r2SCAN gives B2 ErZn (space group Pm-3m) a C_v(50 K) of 26.4 J/(mol K), a C_v(100 K) of 41.6 J/(mol K), a C_v(200 K) of 47.6 J/(mol K), a C_v(298 K) of 48.8 J/(mol K), a C_v(600 K) of 49.6 J/(mol K) and a C_v(1000 K) of 49.8 J/(mol K).
r2SCAN predicts that Bi3TiNbO9 (bismuth titanium niobate) (space group P2_1, no. 4) has a C_v(50 K) of 64 J/(mol K), a C_v(100 K) of 136 J/(mol K), a C_v(200 K) of 232 J/(mol K), a C_v(298 K) of 281 J/(mol K), a C_v(600 K) of 328 J/(mol K) and a C_v(1000 K) of 342 J/(mol K).
r2SCAN+rVV10 predicts that PtH2Cl6 (space group C2/c, no. 15) has a C_v(50 K) of 67.5 J/(mol K), a C_v(100 K) of 119.7 J/(mol K), a C_v(200 K) of 170.1 J/(mol K), a C_v(298 K) of 189.0 J/(mol K), a C_v(600 K) of 203.4 J/(mol K) and a C_v(1000 K) of 211.5 J/(mol K).
r2SCAN gives BaZn2Si2O7 (space group Cmcm) a C_v(50 K) of 46 J/(mol K), a C_v(100 K) of 100 J/(mol K), a C_v(200 K) of 169 J/(mol K), a C_v(298 K) of 211 J/(mol K), a C_v(600 K) of 266 J/(mol K) and a C_v(1000 K) of 287 J/(mol K).
r2SCAN+U gives K2VBr2F4 (space group Fmmm, no. 69) a C_v(50 K) of 76.5 J/(mol K), a C_v(100 K) of 135.0 J/(mol K), a C_v(200 K) of 182.7 J/(mol K), a C_v(298 K) of 200.7 J/(mol K), a C_v(600 K) of 217.8 J/(mol K) and a C_v(1000 K) of 222.3 J/(mol K).
r2SCAN gives ThAg2P2 (space group P-3m1, no. 164) a C_v(50 K) of 49.5 J/(mol K), a C_v(100 K) of 83.5 J/(mol K), a C_v(200 K) of 110.0 J/(mol K), a C_v(298 K) of 117.5 J/(mol K), a C_v(600 K) of 123.0 J/(mol K) and a C_v(1000 K) of 124.0 J/(mol K).
r2SCAN predicts that MgB4O7 (magnesium tetraborate) (space group Cmcm, no. 63) has a C_v(50 K) of 4 J/(mol K), a C_v(100 K) of 26 J/(mol K), a C_v(200 K) of 90 J/(mol K), a C_v(298 K) of 146 J/(mol K), a C_v(600 K) of 238 J/(mol K) and a C_v(1000 K) of 274 J/(mol K).
r2SCAN predicts that YbGa2 (space group P6_3/mmc, no. 194) has a C_v(50 K) of 30.9 J/(mol K), a C_v(100 K) of 56.1 J/(mol K), a C_v(200 K) of 69.3 J/(mol K), a C_v(298 K) of 72.3 J/(mol K), a C_v(600 K) of 74.1 J/(mol K) and a C_v(1000 K) of 74.7 J/(mol K).
r2SCAN gives apatite-type barium bromophosphate (Ba5(PO4)3Br) a C_v(50 K) of 122 J/(mol K), a C_v(100 K) of 231 J/(mol K), a C_v(200 K) of 328 J/(mol K), a C_v(298 K) of 386 J/(mol K), a C_v(600 K) of 470 J/(mol K) and a C_v(1000 K) of 502 J/(mol K).
r2SCAN+rVV10 gives Sn3Te4 (space group R-3m, no. 166) a C_v(50 K) of 104.3 J/(mol K), a C_v(100 K) of 150.5 J/(mol K), a C_v(200 K) of 168.0 J/(mol K), a C_v(298 K) of 171.5 J/(mol K), a C_v(600 K) of 173.6 J/(mol K) and a C_v(1000 K) of 174.3 J/(mol K).
r2SCAN+rVV10 predicts that La2ZnSe4 (space group Fd-3m, no. 227) has a C_v(50 K) of 78.4 J/(mol K), a C_v(100 K) of 135.8 J/(mol K), a C_v(200 K) of 163.1 J/(mol K), a C_v(298 K) of 169.4 J/(mol K), a C_v(600 K) of 173.6 J/(mol K) and a C_v(1000 K) of 174.3 J/(mol K).
r2SCAN predicts that BaSrTa2O7 (space group Immm, no. 71) has a C_v(50 K) of 46 J/(mol K), a C_v(100 K) of 108 J/(mol K), a C_v(200 K) of 182 J/(mol K), a C_v(298 K) of 219 J/(mol K), a C_v(600 K) of 256 J/(mol K) and a C_v(1000 K) of 267 J/(mol K).
r2SCAN+rVV10 gives RbTlSiS3 (space group C2/m, no. 12) a C_v(50 K) of 61.8 J/(mol K), a C_v(100 K) of 93.0 J/(mol K), a C_v(200 K) of 121.8 J/(mol K), a C_v(298 K) of 133.8 J/(mol K), a C_v(600 K) of 145.2 J/(mol K) and a C_v(1000 K) of 148.2 J/(mol K).
r2SCAN predicts that In(NO3)3 (indium nitrate) (space group Cc, no. 9) has a C_v(50 K) of 57 J/(mol K), a C_v(100 K) of 114 J/(mol K), a C_v(200 K) of 164 J/(mol K), a C_v(298 K) of 198 J/(mol K), a C_v(600 K) of 264 J/(mol K) and a C_v(1000 K) of 298 J/(mol K).
r2SCAN gives La6MoO12 (space group R-3, no. 148) a C_v(50 K) of 80 J/(mol K), a C_v(100 K) of 192 J/(mol K), a C_v(200 K) of 332 J/(mol K), a C_v(298 K) of 395 J/(mol K), a C_v(600 K) of 450 J/(mol K) and a C_v(1000 K) of 466 J/(mol K).
r2SCAN gives trippkeite (copper(II) metaarsenite) (CuAs2O4) a C_v(50 K) of 32.2 J/(mol K), a C_v(100 K) of 64.4 J/(mol K), a C_v(200 K) of 109.2 J/(mol K), a C_v(298 K) of 135.1 J/(mol K), a C_v(600 K) of 162.4 J/(mol K) and a C_v(1000 K) of 170.1 J/(mol K).
r2SCAN+rVV10 predicts that LiOH·H2O (space group C2/m) has a C_v(50 K) of 8.4 J/(mol K), a C_v(100 K) of 25.8 J/(mol K), a C_v(200 K) of 54.0 J/(mol K), a C_v(298 K) of 73.2 J/(mol K), a C_v(600 K) of 103.2 J/(mol K) and a C_v(1000 K) of 120.6 J/(mol K). Experimentally, it has a heat capacity of 79.5 J/(mol K) for LiOH(H2O) (298 K).
r2SCAN gives matteuccite (NaHSO4·H2O) a C_v(50 K) of 33 J/(mol K), a C_v(100 K) of 69 J/(mol K), a C_v(200 K) of 111 J/(mol K), a C_v(298 K) of 140 J/(mol K), a C_v(600 K) of 188 J/(mol K) and a C_v(1000 K) of 213 J/(mol K).
r2SCAN gives LiNb2O5 (space group Cmcm, no. 63) a C_v(50 K) of 17.6 J/(mol K), a C_v(100 K) of 57.6 J/(mol K), a C_v(200 K) of 120.0 J/(mol K), a C_v(298 K) of 152.0 J/(mol K), a C_v(600 K) of 184.8 J/(mol K) and a C_v(1000 K) of 193.6 J/(mol K).
r2SCAN gives BaAg2VSeS3 (space group P1, no. 1) a C_v(50 K) of 86.4 J/(mol K), a C_v(100 K) of 136.0 J/(mol K), a C_v(200 K) of 174.4 J/(mol K), a C_v(298 K) of 186.4 J/(mol K), a C_v(600 K) of 196.0 J/(mol K) and a C_v(1000 K) of 198.4 J/(mol K).
r2SCAN gives Ag2RuF8 (space group C2/m, no. 12) a C_v(50 K) of 77 J/(mol K), a C_v(100 K) of 141 J/(mol K), a C_v(200 K) of 206 J/(mol K), a C_v(298 K) of 235 J/(mol K), a C_v(600 K) of 263 J/(mol K) and a C_v(1000 K) of 270 J/(mol K).
r2SCAN predicts that BeGaAlSe4 (space group I-4, no. 82) has a C_v(50 K) of 44.8 J/(mol K), a C_v(100 K) of 91.7 J/(mol K), a C_v(200 K) of 137.2 J/(mol K), a C_v(298 K) of 154.7 J/(mol K), a C_v(600 K) of 169.4 J/(mol K) and a C_v(1000 K) of 172.9 J/(mol K).
r2SCAN gives V2Cr2C3 (space group C2/m, no. 12) a C_v(50 K) of 7.7 J/(mol K), a C_v(100 K) of 39.9 J/(mol K), a C_v(200 K) of 91.7 J/(mol K), a C_v(298 K) of 122.5 J/(mol K), a C_v(600 K) of 157.5 J/(mol K) and a C_v(1000 K) of 168.0 J/(mol K).
r2SCAN gives CaCuGe2O6 (space group P2_1/c, no. 14) a C_v(50 K) of 26 J/(mol K), a C_v(100 K) of 78 J/(mol K), a C_v(200 K) of 147 J/(mol K), a C_v(298 K) of 186 J/(mol K), a C_v(600 K) of 229 J/(mol K) and a C_v(1000 K) of 241 J/(mol K).
r2SCAN gives tetragonal thulium pyrogermanate (Tm2Ge2O7) a C_v(50 K) of 35 J/(mol K), a C_v(100 K) of 92 J/(mol K), a C_v(200 K) of 165 J/(mol K), a C_v(298 K) of 205 J/(mol K), a C_v(600 K) of 251 J/(mol K) and a C_v(1000 K) of 265 J/(mol K). Experiment gives Tm2Ge2O7 (P41212) a heat capacity of 235.1 J/(mol K) (polycrystal, 298 K, DSC at 350-1000 K).
r2SCAN+U predicts that MnPdAsO6 (space group C2/c, no. 15) has a C_v(50 K) of 12.6 J/(mol K), a C_v(100 K) of 47.7 J/(mol K), a C_v(200 K) of 116.1 J/(mol K), a C_v(298 K) of 158.4 J/(mol K), a C_v(600 K) of 204.3 J/(mol K) and a C_v(1000 K) of 216.9 J/(mol K).
r2SCAN+U predicts that MgFeGe2O6 (space group C2/c, no. 15) has a C_v(50 K) of 19 J/(mol K), a C_v(100 K) of 67 J/(mol K), a C_v(200 K) of 141 J/(mol K), a C_v(298 K) of 182 J/(mol K), a C_v(600 K) of 227 J/(mol K) and a C_v(1000 K) of 241 J/(mol K).
r2SCAN gives Ag2MnSnS4 (space group I-4, no. 82) a C_v(50 K) of 72.0 J/(mol K), a C_v(100 K) of 121.6 J/(mol K), a C_v(200 K) of 169.6 J/(mol K), a C_v(298 K) of 184.8 J/(mol K), a C_v(600 K) of 195.2 J/(mol K) and a C_v(1000 K) of 198.4 J/(mol K).
r2SCAN+rVV10 gives In3GaSb4 (space group I-42m, no. 121) a C_v(50 K) of 87.2 J/(mol K), a C_v(100 K) of 149.6 J/(mol K), a C_v(200 K) of 184.0 J/(mol K), a C_v(298 K) of 192.0 J/(mol K), a C_v(600 K) of 197.6 J/(mol K) and a C_v(1000 K) of 199.2 J/(mol K).
r2SCAN predicts that Gd3Bi5O12 (space group I-43m, no. 217) has a C_v(50 K) of 114 J/(mol K), a C_v(100 K) of 224 J/(mol K), a C_v(200 K) of 354 J/(mol K), a C_v(298 K) of 416 J/(mol K), a C_v(600 K) of 474 J/(mol K) and a C_v(1000 K) of 490 J/(mol K).
r2SCAN gives NaPb2IO6 (space group P2_1/c, no. 14) a C_v(50 K) of 61 J/(mol K), a C_v(100 K) of 108 J/(mol K), a C_v(200 K) of 168 J/(mol K), a C_v(298 K) of 201 J/(mol K), a C_v(600 K) of 234 J/(mol K) and a C_v(1000 K) of 244 J/(mol K).
r2SCAN gives Sc2Rh4ZnGa (space group P4/mmm, no. 123) a C_v(50 K) of 47.2 J/(mol K), a C_v(100 K) of 123.2 J/(mol K), a C_v(200 K) of 174.4 J/(mol K), a C_v(298 K) of 187.2 J/(mol K), a C_v(600 K) of 196.8 J/(mol K) and a C_v(1000 K) of 198.4 J/(mol K).